Compound  Space group  Case  measured  Method  Result
PdTiSi  Pnma  -  -  r2SCAN  formation energy -0.87 eV/atom
AlNiRuTi  P4mm  -  -  PBEsol  softest optical mode frequency at q = 0 (negative if unstable) 170.9 1/cm; phonon-limited basal-plane resistivity at 300 K 15.97 μΩ·cm; 300 K lattice-scattering resistivity along c 45.02 μΩ·cm; total EPC strength λ 0.253; 300 K electron mean free path 15.47 nm
ScInN2  P3m1  +1.2% biaxial strain in the (0001) plane  -  GW (G₀W₀@PBE)  calculated direct gap E_g,dir 2.180 eV
Mg₂BaSb₂  C2/m  -  -  LDA  calculated energy gap 0.79 eV
Cr₂CaO₄  Fd3̄m  -  -  r2SCAN+U  magnetization M 0.86 μB/atom
InBN₂  P4̄m2  -  -  PBE  atomic volume 10.1 Å3/atom
RhNiTi2  P4/mmm  -  -  PBEsol  formation energy -0.56 eV/atom
KTlBr4  I41/a  -  -  PBE  calculated E_g^dir 1.61 eV
c-BP  -  +2.4% uniaxial strain along [001], other dimensions held  unstrained BP (zincblende, F-43m): electron mass 0.67 m_e (300 K)  PBEsol  electron band mass 0.31 m_e
GaAlHgS₄  I4̄  -  -  LDA  C33 64.36 GPa; C44 35.52 GPa; max. Γ phonon freq. (computed cell) 447.6 1/cm; excess enthalpy over a mechanical mixture of I4̄ HgGa₂S₄ and I4̄ HgAl₂S₄ 0.499 meV/atom; Voigt-Reuss-Hill Poisson ratio ν_VRH 0.274; longitudinal acoustic velocity (polycrystalline average) 4.061 km s⁻¹
HgRbCs₂F₅  Ima2  element: Rb  -  a learned potential, harmonic, on a structure that the potential relaxed and DFT didn't  lowest Γ-point optical phonon frequency from a machine-learned potential (negative if imaginary) 40 1/cm; MLIP highest zone-center phonon frequency without the non-analytical correction 497 1/cm; lowest phonon frequency at cell-doubling wavevectors from a machine-learning potential (negative if imaginary) -32 1/cm; wavenumber of the largest imaginary mode from a machine-learned force field (written as negative, 0 if absent) -32 1/cm; highest phonon frequency from a machine-learned interatomic potential 497 1/cm
wurtzite ZnS  -  +0.75% biaxial strain in the (0001) plane  unstrained ZnS (P63mc): volume 19.81 Å³/atom (diffraction)  LDA  atomic volume 18.9 Å3/atom
wurtzite CdSe  P6₃mc  -  volume 28.05 Å³/atom (diffraction)  PBE  atomic volume 30.1 Å3/atom
SnSO4  C2  -  SnSO4 (Pnma): volume 13.87 Å³/atom (diffraction)  r2SCAN+rVV10  atomic volume 14.4 Å3/atom
WTa₅Se₃  Pmmn  -  -  r2SCAN+rVV10  mass per unit volume 13.06 g/cm³; ΔE vs. competing phases 57 meV/atom; cohesion energy 6.95 eV/atom; total DOS at the Fermi energy 0.74 per eV per atom
BaVO3  Pm-3m  -  -  r2SCAN  atomic volume 12.2 Å3/atom